{"compound": "γ-AgMgSb", "method": "PBEsol", "lowest optical phonon frequency at Γ (imaginary shown as negative) [cm^-1]": 137.7, "linear CTE α_avg (300 K) [×10⁻⁶ K⁻¹]": 16.17, "macroscopic Grüneisen parameter at 300 K": 1.844, "constant-pressure heat capacity (Cp) at 300 K [J/(mol K)]": 74.28, "S(298.15 K) [J/(mol K)]": 118.89, "experiment": "linear thermal expansion coefficient 21 10⁻⁶/K (300 to 693 K, high-temperature powder X-ray diffraction)"}
{"compound": "Ga2PSb", "space_group": "No. 115", "method": "PBEsol", "lowest optical phonon frequency at Γ (imaginary shown as negative) [cm^-1]": 69.35, "linear CTE α_avg (300 K) [×10⁻⁶ K⁻¹]": 6.093, "basal-plane linear expansion coefficient α⊥ at 300 K [×10⁻⁶ K⁻¹]": 6.366, "linear thermal expansion coefficient parallel to the c axis at 300 K [×10⁻⁶ K⁻¹]": 5.546, "macroscopic Grüneisen parameter at 300 K": 0.746, "constant-pressure heat capacity (Cp) at 300 K [J/(mol K)]": 92.40}
{"compound": "Ga3As2Sb", "space_group": "No. 119", "method": "PBEsol", "lowest optical phonon frequency at Γ (imaginary shown as negative) [cm^-1]": 56.09, "linear CTE α_avg (300 K) [×10⁻⁶ K⁻¹]": 6.425, "macroscopic Grüneisen parameter at 300 K": 0.752, "constant-pressure heat capacity (Cp) at 300 K [J/(mol K)]": 141.54, "S(298.15 K) [J/(mol K)]": 211.14}
{"compound": "TiMoN2 (titanium molybdenum nitride)", "space_group": "No. 187", "method": "PET-OMAD-S (machine-learned potential)", "lowest optical phonon frequency at Γ (imaginary shown as negative) [cm^-1]": 229.6, "linear CTE α_avg (300 K) [×10⁻⁶ K⁻¹]": 5.618, "basal-plane linear expansion coefficient α⊥ at 300 K [×10⁻⁶ K⁻¹]": 5.460, "linear thermal expansion coefficient parallel to the c axis at 300 K [×10⁻⁶ K⁻¹]": 5.934, "macroscopic Grüneisen parameter at 300 K": 1.591, "constant-pressure heat capacity (Cp) at 300 K [J/(mol K)]": 73.28}
{"compound": "delafossite InCuO2", "system": "under 6 GPa pressure", "method": "PBEsol", "lowest optical phonon frequency at Γ (imaginary shown as negative) [cm^-1]": 123.3, "linear CTE α_avg (300 K) [×10⁻⁶ K⁻¹]": 2.162, "macroscopic Grüneisen parameter at 300 K": 0.390, "constant-pressure heat capacity (Cp) at 300 K [J/(mol K)]": 79.04, "S(298.15 K) [J/(mol K)]": 95.08}
{"compound": "Mo3Ni", "space_group": "Pm-3m", "method": "PBEsol", "lowest optical phonon frequency at Γ (imaginary shown as negative) [cm^-1]": 189.9, "linear CTE α_avg (300 K) [×10⁻⁶ K⁻¹]": 7.532, "macroscopic Grüneisen parameter at 300 K": 2.094, "constant-pressure heat capacity (Cp) at 300 K [J/(mol K)]": 97.36, "S(298.15 K) [J/(mol K)]": 128.60}
{"compound": "perovskite-type Rh3LaB", "method": "PBEsol", "lowest optical phonon frequency at Γ (imaginary shown as negative) [cm^-1]": 97.40, "linear CTE α_avg (300 K) [×10⁻⁶ K⁻¹]": 8.140, "macroscopic Grüneisen parameter at 300 K": 1.833, "constant-pressure heat capacity (Cp) at 300 K [J/(mol K)]": 114.20, "S(298.15 K) [J/(mol K)]": 158.85}
{"compound": "defect chalcopyrite CdIn2Te4", "space_group": "I-4", "method": "PBEsol", "lowest optical phonon frequency at Γ (imaginary shown as negative) [cm^-1]": 45.38, "linear CTE α_avg (300 K) [×10⁻⁶ K⁻¹]": 9.509, "macroscopic Grüneisen parameter at 300 K": 0.635, "constant-pressure heat capacity (Cp) at 300 K [J/(mol K)]": 171.22, "S(298.15 K) [J/(mol K)]": 331.17}
{"compound": "TaW3 intermetallic", "space_group": "No. 65", "method": "PET-OMAD-S (machine-learned potential)", "lowest optical phonon frequency at Γ (imaginary shown as negative) [cm^-1]": 87.47, "linear CTE α_avg (300 K) [×10⁻⁶ K⁻¹]": 5.135, "macroscopic Grüneisen parameter at 300 K": 1.644, "constant-pressure heat capacity (Cp) at 300 K [J/(mol K)]": 96.16, "S(298.15 K) [J/(mol K)]": 138.44}
{"compound": "AlGaN2 (aluminum gallium nitride)", "space_group": "No. 166", "method": "PBEsol", "lowest optical phonon frequency at Γ (imaginary shown as negative) [cm^-1]": 195.6, "linear CTE α_avg (300 K) [×10⁻⁶ K⁻¹]": 8.814, "basal-plane linear expansion coefficient α⊥ at 300 K [×10⁻⁶ K⁻¹]": 8.819, "linear thermal expansion coefficient parallel to the c axis at 300 K [×10⁻⁶ K⁻¹]": 8.803, "macroscopic Grüneisen parameter at 300 K": 1.927, "constant-pressure heat capacity (Cp) at 300 K [J/(mol K)]": 73.72}
{"compound": "A15 V3Sn", "space_group": "Pm-3n", "method": "PET-OMAD-S (machine-learned potential)", "lowest optical phonon frequency at Γ (imaginary shown as negative) [cm^-1]": 90.96, "linear CTE α_avg (300 K) [×10⁻⁶ K⁻¹]": 10.11, "macroscopic Grüneisen parameter at 300 K": 1.900, "constant-pressure heat capacity (Cp) at 300 K [J/(mol K)]": 94.16, "S(298.15 K) [J/(mol K)]": 117.88, "experiment": "standard entropy 124.7 J/(mol K) (cubic, 298 K)"}
{"compound": "L10 PtZn", "space_group": "P4/mmm", "method": "PET-OMAD-S (machine-learned potential)", "lowest optical phonon frequency at Γ (imaginary shown as negative) [cm^-1]": 157.2, "linear CTE α_avg (300 K) [×10⁻⁶ K⁻¹]": 12.24, "macroscopic Grüneisen parameter at 300 K": 2.399, "constant-pressure heat capacity (Cp) at 300 K [J/(mol K)]": 49.18, "S(298.15 K) [J/(mol K)]": 75.62}